Calculated properties

When F-43m AlSb(110) on F-43m ScPdSb(110), fit 2 is calculated with r2SCAN+rVV10, the W_sep is 1.44 J/m^2, the minimum interfacial distance is 2.45 angstrom and the dipole potential step across the interface is 0.287 eV.
We ran DFT (PBEsol) on CaYIr2Ga (space group #44) (sheared by +1.5% between the [001] and [100] axes) (remark: without LO-TO splitting) and found that its highest-frequency Γ mode without LO–TO splitting is 234 cm^-1.
When a random substitutional alloy of SrSi0.125Ge0.875O3 (space group #15) is calculated with HSE06 hybrid DFT, the calculated band gap with SOC is 5.35 eV, the calculated min. direct gap is 5.47 eV and the calculated bowing parameter b of the energy gap is 0.73 eV.
When Ca2PdZn2 (space group #71) is calculated with r2SCAN meta-GGA, the Eliashberg coupling constant λ is 0.42, the share of the total EPC constant due to the three lowest-frequency phonon branches is 44 %, the critical temperature for superconductivity is 0.29 K, the anisotropic superconducting transition temperature is 0.44 K, the Tc (McMillan) is 0.36 K and the Tc^AD is 0.37 K.
When Na3Y3PuSe8 (space group #166) is calculated with r2SCAN+rVV10, the calculated band-gap energy is 0.75 eV.
We ran r2SCAN meta-GGA on LaMgPd5P2 (space group #123) and found that its unscreened free-carrier plasma energy ħω_p is 3.49 eV, its lowest principal unscreened plasma frequency is 2.93 eV, its lowest-energy plasmon is 13.18 eV, its plasmonic quality factor −ε1/ε2 at 633 nm is 0.44, its percentage of solar radiation absorbed by an opaque slab is 41 % and its visible light transmittance of a 10 nm film is 26 %.
We ran r2SCAN+SOC on La2Ag2O2TeSe (space group #99) and found that its undoped electrical conductivity over relaxation time along the a axis at 900 K is 0.00052 ×10¹⁸ per Ω m s and its intrinsic c-axis conductivity normalised by the relaxation time τ at 900 K is 0.00031 ×10¹⁸ per Ω m s.
When Sc4Nb2Ge3C3 (space group #15) is calculated with r2SCAN meta-GGA, the Vzz at the Nb nucleus is 3.13 ×10²¹ V/m², the asymmetry parameter η of the Nb EFG tensor is 0.52, the modulus of the niobium nuclear quadrupole coupling e²Qq/h is 24.2 MHz and the highest zero-field quadrupole resonance frequency of the Nb nuclei is 3.94 MHz.
When the (100) surface plane of Na3CoO3 (space group #2) (Na termination above Co) is calculated with r2SCAN+U, the local magnetic moment of the topmost Co atoms is 2.68 μB.
We ran r2SCAN+rVV10 on Bi2SnTe4 (space group #166) and found that its B0 is 32 GPa. Measurements on it find a bulk modulus of 35 GPa (synchrotron powder XRD in a diamond anvil cell).
We ran r2SCAN+rVV10 on Cs3NbBr7 (space group #8) and found that its Vzz at the Nb nucleus is -12.3 ×10²¹ V/m², its asymmetry parameter η of the Nb EFG tensor is 0.70, its modulus of the niobium nuclear quadrupole coupling e²Qq/h is 95.5 MHz and its highest zero-field quadrupole resonance frequency of the Nb nuclei is 15.3 MHz.
When ZnIn4 (space group #139) is calculated with r2SCAN meta-GGA, the atomic volume is 23.9 Å^3/atom.
When TaCo2B (space group P21/c) is calculated with r2SCAN meta-GGA, the shear elastic modulus is 166 GPa and the elastic modulus (E) is 412 GPa.
When Ca2MgPd5Zn2 (space group #127) is calculated with r2SCAN meta-GGA, the wavelength of the dip in R(λ) is 520 nm and the reflectance at the local minimum of the reflection spectrum is 52 %.
We ran PET-MAD-S 1.6+D3(BJ) (machine-learned potential) on Ca4N2HI (space group R-3m) and found that its B0 is 53 GPa.
We ran r2SCAN+rVV10 on Sb4As3 (space group #166) and found that its shear elastic modulus is 29 GPa and its elastic modulus (E) is 70 GPa.
We ran r2SCAN meta-GGA on Ti2CrGa (space group #123) and found that its Drude plasma frequency is 3.01 eV, its √⟨v_F²⟩ is 3.69 ×10⁵ m/s, its ρ0 × λ is 20.6 ×10⁻¹⁶ Ω m², its ħω_p,min is 1.04 eV, its max. plasma freq. is 3.61 eV and its ρλ product along the best axis is 14.3 ×10⁻¹⁶ Ω m².
When LuNiSi2 (space group Cmcm) is calculated with r2SCAN meta-GGA, the real part of the dielectric function at 633 nm is 6.3 and the optical dielectric constant (imaginary part, 633 nm) is 15.
When N on O's site in LiNb3O8 (space group Cmcm) (site 4c at 0 0.79 0.25) is calculated with r2SCAN with HSE06 band edges, the zero-phonon line for electron capture in charge state 0 is 2.59 eV, the structural relaxation energy after a defect of charge 0 captures an electron is 0.90 eV, the mean phonon energy ħω for electron capture at q = 0 is 68 meV, the lower limit on the Huang–Rhys factor for electron capture by a center of charge 0 is 13.3 and the PL band maximum ħω_max for radiative capture of a CBM electron in charge state 0 is 1.68 eV.
When FeHf(SO4)3 (space group #9) is calculated with r2SCAN+U, the ΔE_hull is 0.0 meV/atom, the volumetric mass density is 3.47 g/cm^3 and the formation energy per atom including spin-orbit coupling is -1.986 eV/atom.
We ran rVV10 on tungstenite (tungsten(IV) sulfide) (space group #194) and found that its atomic volume is 18.6 Å^3/atom. Experimentally, it has a volume of 17.68 Å³/atom (diffraction).
When Ruddlesden–Popper Cs3Pb2Br7 is calculated with r2SCAN+rVV10 shifted to the HSE06 gap, the calculated absorption onset energy minus bandgap is 0.00 eV, the direct absorption onset at α = 10 μm⁻¹ is 3.19 eV, the direct-transition absorption coefficient α(589 nm) is 0.00 per μm and the η_max of an ideal 0.5 μm thick solar cell (direct transitions only) is 10.7 %.
When Mn2CoZn (space group #99) (+1.5% biaxial strain in (100), no Poisson relaxation) is calculated with PET-OMat-S (machine-learned potential), the lowest optical-branch frequency at the BZ center (negative for an imaginary mode) is 123.7 cm^-1.
When the (010) surface of NbPS (space group Immm) (ending in P over Nb2S2) is calculated with r2SCAN meta-GGA, the work function Φ is 5.19 eV.
When Fe5Ge2 (space group C2/m) (no spin) is calculated with DFT (PBEsol), the atomic volume is 11.0 Å^3/atom.
We ran WC on KGeO6I (space group #149) and found that its calculated direct gap Eg,dir is 2.009 eV.
When NaTaS3 (space group #15) is calculated with r2SCAN meta-GGA, the calculated band-gap energy is 1.71 eV.
When Eu3Pt7B2 (space group #166) is calculated with r2SCAN meta-GGA, the formation energy from the elements is -0.93 eV/atom.
When Ca2CoSbO6 (space group #14) is calculated with r2SCAN+U, the ΔE_hull is 39 meV/atom, the volumetric mass density is 5.12 g/cm^3 and the formation energy per atom including spin-orbit coupling is -2.294 eV/atom.
We ran PET-OMat-S (machine-learned potential) on L12-ordered CoPt3 and found that its atomic volume is 14.6 Å^3/atom. In experiments on it, the volume is 14.06 Å³/atom (diffraction).
When AgZnInSe3 (space group #8) is calculated with r2SCAN and r2SCAN+rVV10, the high-frequency dielectric constant is 7.80, the ionic permittivity is 2.97, the optical index n is 2.79, the birefringence δ is 0.046, the reflectivity below the band gap is 0.223 and the electronic dipole polarizability is 25.6 Å³ per formula unit.
We ran r2SCAN+U on NaYbCu2F8 (space group #97) and found that its modulus of the copper nuclear quadrupole coupling e²Qq/h is 92.3 MHz, its highest zero-field quadrupole resonance frequency of the Cu nuclei is 46.2 MHz, its Vzz at the F nucleus is 8.12 ×10²¹ V/m² and its asymmetry parameter η of the F EFG tensor is 0.37.